Calculated properties

When UO2(OH)2 (space group #64) (at T = 300 K) is calculated with r2SCAN+rVV10, the median phonon mean free path for heat conduction is 31 nm, the median speed of heat-carrying phonons is 2.6 km/s and the median lifetime of heat-carrying phonons is 10 ps.

When Zn2STe (space group #122) is calculated with r2SCAN+SOC, the volume is 23.7 Å³ per atom.

When ZrTaSb (001) (space group #139) (Zr-terminated, with Sb beneath) is calculated with r2SCAN meta-GGA, the outward displacement of the outermost Zr atoms relative to the slab centre is -0.21 Å.

We ran DFT-LDA on AuInTe4 (space group #12) and found that its electronic density of states near the Fermi level (within about 0.2 eV) is 0.528 states/eV per atom.

We ran isotropic Eliashberg theory in r2SCAN on TbScSe2 (space group C2/m) and found that its isotropic Eliashberg Tc is 7.9 K.

We ran r2SCAN meta-GGA on Ca2IrO4 (space group #61) and found that its volume is 12.6 Å³ per atom. As measured, Ca2IrO4 (P-62m) has a volume of 11.70 Å³/atom (diffraction).

When CsTl2In3Br6 (space group C2/m) is calculated with r2SCAN+rVV10, the n-type DOS effective mass is 0.64 m₀, the electron effective density of states (Nc) at 300 K is 1.3e+19 cm^-3, the splitting between the lowest and second-lowest conduction bands is 0.32 eV, the mh is 0.81 m₀, the m*_DOS,h is 0.89 m₀ and the VB effective density of states at 300 K is 2.1e+19 cm^-3.

When C14H30N2O14 (space group P-1) is calculated with r2SCAN+rVV10, the enthalpy of formation is -0.63 eV atom⁻¹.

When the (11-20) surface of GeSi3C (space group R-3m) (5.4 Å film) is calculated with r2SCAN+SOC, the electronic density of states near the Fermi level (within about 0.2 eV) is 0.273 states/eV per atom.

When Ti6NiS2 (space group #189) is calculated with GGA-PBEsol, the enthalpy of formation is -0.89 eV atom⁻¹.

We ran r2SCAN+rVV10 on MoSe2/InSe bilayer and found that its interlayer binding energy is 14.18 meV/Å², its interlayer distance d is 3.521 Å and its interface dipole barrier is -0.017 eV.

We ran r2SCAN+U on La3Mn4AmO12 (space group #6) and found that its D(EF) with spin-orbit interaction is 0.11 per eV per atom.

When PbCuF4 (space group #12) is calculated with SevenNet-l3i5 (machine-learned potential), the modulus of rigidity (Hill average) is 16.54 GPa, the Young's modulus (Voigt–Reuss–Hill average) is 42.96 GPa, the VRH Poisson's ratio is 0.299, the isotropic aggregate VP is 3.101 km/s, the transverse elastic wave velocity in the polycrystal is 1.661 km/s and the elastic-constant Debye temperature TD is 219.2 K.

We ran HSE06 hybrid DFT on ZnMo2O4 (111) (space group #227) (terminated by half a plane of Mo, with Zn beneath, from the bulk band edges) and found that its conduction band minimum below the vacuum level is 1.25 eV.

We ran HSE06 hybrid DFT on ZnGaAsS (space group #160) (-1.6% (0001) biaxial strain) and found that its calculated minimum direct energy gap is 1.835 eV, its strain-induced change in total energy is 5.761 meV atom⁻¹ and its half-trace of the in-plane stress tensor (compression negative) is -2.740 GPa.

We ran r2SCAN with HSE06 band edges on the La5Si3–Si(111) interface, with S segregated at the interface (remark: this method failed its lab check) and found that its electron Schottky barrier is 0.41 eV and its hole Schottky barrier is 0.71 eV.